brannerite-type ZnV2O6 (space group C2/m, #12), +1% strain applied along the [001] axis by HSE12 -> calculated band gap 4.14 eV; vs measured: unstrained ZnV2O6 (C2/m): band gap 2.09 eV (powder, diffuse reflectance)
Fe0.25Al0.75F3 (space group R-3c), random alloy by HSE06 -> calculated band gap 5.63 eV
IrSi2 (space group Pnnm, #58) by vdW-DF-cx -> calculated band gap 0.00 eV
SrAg2As2 (space group I4/mmm, #139) by r2SCAN -> calculated band gap 0.00 eV
LiB6C (space group Amm2) by AM05 -> calculated band gap 1.35 eV
ScIn3GaN5 (space group R3m), -2.25% biaxial strain in the (0001) plane by HSE06 -> calculated band gap 1.48 eV
ordered InAs0.75P0.25 (space group P-43m, #215) by HSE06 -> calculated band gap 0.65 eV
BaYZn2Ge2 (space group P-3m1) by HSE06 -> calculated band gap 0.00 eV
Pd3SnO8 (space group P21/c, #14) by HSE06 -> calculated band gap 1.77 eV
antifluorite Na2Se (space group Fm-3m, #225) by HSE06 -> calculated band gap 3.05 eV
Rh5Pt (space group P4/mmm) by HSE06 -> calculated band gap 0.00 eV
AlTe (space group C2/m, #12) by r²SCAN+rVV10 -> calculated band gap 1.78 eV
Y2Sc2Si2N (space group I4/mmm) by HSE06 -> calculated band gap 0.00 eV
Ge2TeO6 (space group P-31m, #162) by r²SCAN+rVV10 -> calculated band gap 2.40 eV
AlN (space group F-43m), -3% uniaxial strain along [110] by HSE06 -> calculated band gap 4.36 eV; vs measured: unstrained AlN (zincblende, F-43m): band gap 5.34 eV
NaSrNpBr6 (space group P-31c, #163) by HSE06 -> calculated band gap 3.75 eV